Simulation summary

Formula; Space group; Method; Electronic dielectric permittivity ε_el (r2SCAN meta-GGA); lab value
In2TiO5; Pnma; r²SCAN; 4.94; -
LiO3V; P21; r²SCAN; 3.10; -
tetragonal HfO3Sr; -; r²SCAN; 4.08; -
CdHgTe2; Pna21; r²SCAN; 9.49; -
delafossite CuAlO2; R-3m; r²SCAN; 5.27; electronic permittivity = 3.6 (single crystal, along c, refractive index from interference fringes)
O3RaZr; Pm-3m; r²SCAN; 4.56; -
Cl4HgK2; Pbam; r²SCAN; 2.89; -
PdSnZr; F-43m; r²SCAN; 18.17; -